r2SCAN+U gives Tl3TiF6 (space group Immm, No. 71) a calculated lowest direct bandgap of 1.21 eV.

When LiGaO2 (Pna21) is measured, the thermal conductivity is 17 W/(m K) (single crystal, 295 K, 3-omega). DFT (PBEsol) predicts that LiGaO2 (space group I41/amd, No. 141) has a frequency of the lowest Γ-point optical mode (negative values denote imaginary frequencies) of 172.9 cm-1, a lattice thermal conductivity at room temperature, averaged over x, y and z of 8.859 W m⁻¹ K⁻¹, a phonon thermal conductivity perpendicular to the c-axis at room temperature of 9.087 W m⁻¹ K⁻¹, a c-axis lattice thermal conductivity at room temperature of 8.403 W m⁻¹ K⁻¹ and an isotropic average of the lattice thermal conductivity tensor at room temperature in the absence of isotopic disorder of 8.895 W m⁻¹ K⁻¹.

GFN1-xTB (tight binding) predicts that zinc-blende AlP (space group F-43m) (-4.5% biaxial strain in the (001) plane) has a volume of 20.5 Å3/atom.

DFT (PBEsol) gives ScGaPAs (space group R3m, No. 160) a volumetric mass density of 3.794 g/cc, an average nearest-neighbor distance ⟨d_NN⟩ of 2.436 Å, a unit-cell parameter a of 4.038 Å, a lattice parameter c of 20.51 Å and a mean Sc-site bond distance (CN = 4) of 2.554 Å.

When MoO3 (orthorhombic, Pnma) is measured, the density is 4.692 g/cm³. When MoO3 (rhombic, Pnma) is measured, the cohesive energy is 5.5367 eV per atom (0 K). r2SCAN+rVV10 predicts that MoO3 (space group Pm-3m, No. 221) (no spin) has a volumetric mass density of 4.41 g/cc and a crystal binding energy relative to isolated atoms of 5.61 eV per atom.

DFT (r2SCAN) predicts that Lu6Co23 (space group Fm-3m, No. 225) has a volumetric mass density of 10.16 g/cc, an energy relative to the most stable decomposition products of -20 meV per atom, a crystal binding energy relative to isolated atoms of 4.80 eV per atom and a DOS(E_F) of 0.71 per eV per atom.

DFT (PBEsol) predicts that Pd2HgH2 (space group I4/mmm, No. 139) has a formation enthalpy of -0.18 eV per atom.

DFT (r2SCAN) gives RbKSe3 (space group Cmc21) a formation enthalpy of -0.95 eV per atom.

PET-OMAD-S (machine-learned potential) predicts that Ba3CdF8 (space group Pm-3m, No. 221) has a volume of 17.7 Å3/atom.

DFT (PBE) gives CaAcRuIr3 (space group R3m, No. 160) a calculated bandgap of 0.00 eV.

DFT (PBEsol) gives FeAsS (space group P21/c, No. 14) (remark: without LO-TO splitting) an ω_max(Γ) of 471 cm-1.

DFT (r2SCAN) predicts that Co3Al2Si4 (space group P-3m1, No. 164) has a magnetization M of 0.00 μ_B/atom.

DFT (r2SCAN) gives Na4Al3Si3O12(O2) (space group C2, No. 5) a volumetric mass density of 2.34 g/cc, an energy relative to the most stable decomposition products of 25 meV per atom and a crystal binding energy relative to isolated atoms of 5.57 eV per atom.

HSE06 with charged-cell correction predicts that MoSe2 doped to 10^19.8 cm⁻³ with niobium and grown at 1100 °C with the anion chemical potential a fraction 0.65 of the way from the anion-poor to the anion-rich limit has an acceptor ionisation energy of 0.151 eV.

r2SCAN+rVV10 predicts that Hg2Sb3Cl (space group C2/c, No. 15) has a formation enthalpy of -0.23 eV per atom.

DFT (PBE) predicts that Heusler LiAg2Sn has a volumetric mass density of 7.59 g/cc, an energy relative to the most stable decomposition products of -32 meV per atom, a crystal binding energy relative to isolated atoms of 2.69 eV per atom and a DOS(E_F) of 0.24 per eV per atom.

SevenNet-0 (machine-learned potential) gives a neutral N vacancy (V_N) (site 6 of 6) in Sc8InGaAl2N12 (space group P-1, No. 2) (24-atom cell, from the pure elements) a formation energy of 4.13 eV.

DFT (r2SCAN) gives hcp Hf (space group P63/mmc) a basal-plane ρλ of 15.20 10⁻¹⁶ Ω m² and a ρλ figure of merit for c-axis transport of 12.24 10⁻¹⁶ Ω m².

DFT (r2SCAN) gives Sr2CuGe2O7 (space group C2/c, No. 15) a maximum local magnetic moment of 0.64 μ_B, a magnetisation μ_0M of 0.00 T and a lowest energy among non-FM spin configurations, referenced to FM of -3 meV per magnetic atom.

DFT (r2SCAN) predicts that SmAgTiO4 (space group P-421m, No. 113) has a volume of 12.8 Å3/atom.

Boltzmann equation in PET-MAD, on a structure that the potential relaxed and DFT didn't predicts that Cu2CoAlO4 (space group P-3m1) (temperature: 300, grain: 20) has an average κ_L at room temperature (MLIP, BTE) of 72.26 W m⁻¹ K⁻¹, a phonon thermal conductivity in the direction of highest conductivity at room temperature from Boltzmann transport calculations with an ML potential of 74.09 W m⁻¹ K⁻¹, a lattice thermal conductivity along the least conductive direction at room temperature (BTE, machine-learned potential) of 68.61 W m⁻¹ K⁻¹, a ratio of κ_L along the most conductive direction to that along the least conductive at room temperature (Boltzmann transport, ML interatomic potential) of 1.08, an average lattice thermal conductivity without isotope scattering at room temperature from the Boltzmann transport equation with a machine-learned interatomic potential of 73.99 W m⁻¹ K⁻¹ and a phonon ⟨Γ/ω⟩ at room temperature (MLIP, BTE) of 1.7 %.

RPBE predicts that VTaCO (space group P-6m2, No. 187) (on the lattice of VTaCN) has a magnetization M of 0.05 μ_B/atom.

DFT-LDA gives Os2HfGa (space group Fm-3m, No. 225) a TDDFT absorption depth at 30.4 nm of 12.6 nm, a TDDFT absorption depth at 58.4 nm of 7.7 nm, a 30.4 nm reflectivity calculated with time-dependent DFT of 1.66 % and a 58.4 nm reflectivity calculated with time-dependent DFT of 22.9 %.

r2SCAN+rVV10 with independent particles and HSE06's gap, where absorption reaches 1 per μm gives CuCdAsSe4 (space group I-4, No. 82) a photon energy at α = 1 × 10⁴ cm⁻¹ of 1.19 eV.

DFT (PBEsol) gives Ca2PI (space group R-3m, No. 166) (at 2 GPa) a frequency of the lowest Γ-point optical mode (negative values denote imaginary frequencies) of 83.88 cm-1, a lattice thermal conductivity at room temperature, averaged over x, y and z of 3.462 W m⁻¹ K⁻¹, a phonon thermal conductivity perpendicular to the c-axis at room temperature of 3.871 W m⁻¹ K⁻¹, a c-axis lattice thermal conductivity at room temperature of 2.644 W m⁻¹ K⁻¹ and an isotropic average of the lattice thermal conductivity tensor at room temperature in the absence of isotopic disorder of 3.475 W m⁻¹ K⁻¹.

DFT (r2SCAN) gives ordered BSe0.25S0.75 (space group P-3m1, No. 164) a volumetric mass density of 2.94 g/cc, an energy relative to the most stable decomposition products of 18 meV per atom and a crystal binding energy relative to isolated atoms of 4.92 eV per atom.

derived from perturbation theory for the dielectric response (r2SCAN) gives Mo2O6·H2O (space group P21, No. 4) a refractive index for light polarised along the slowest principal axis of 2.18 and a largest principal Born effective charge of Mo of 7.30 e.

DFT (PBE) predicts that K2CdO2 (space group I4/mmm, No. 139) has a volumetric mass density of 3.30 g/cc, an energy relative to the most stable decomposition products of 13 meV per atom and a crystal binding energy relative to isolated atoms of 2.88 eV per atom.

DFT (r2SCAN) predicts that Hf2NiPt (space group Pmma, No. 51) has a volumetric mass density of 14.57 g/cc, an energy relative to the most stable decomposition products of 28 meV per atom, a crystal binding energy relative to isolated atoms of 6.60 eV per atom and a DOS(E_F) of 0.49 per eV per atom.

When KBiS2 (alloy, Fm-3m) is measured, the band gap is 1.23 eV (diffuse reflectance). DFT (r2SCAN) predicts that β-KBiS2 has a calculated minimum direct energy gap of 2.102 eV.

B3LYP+D3(BJ)-ATM gives GdScO3 (space group P3m1, No. 156) (3 + 3 superlattice) a maximum atom-resolved spin moment of 6.818 μ_B.

hybrid DFT (HSE06) predicts that CsLiCdSe2 (space group I-4m2) has a calculated lowest direct bandgap of 2.67 eV.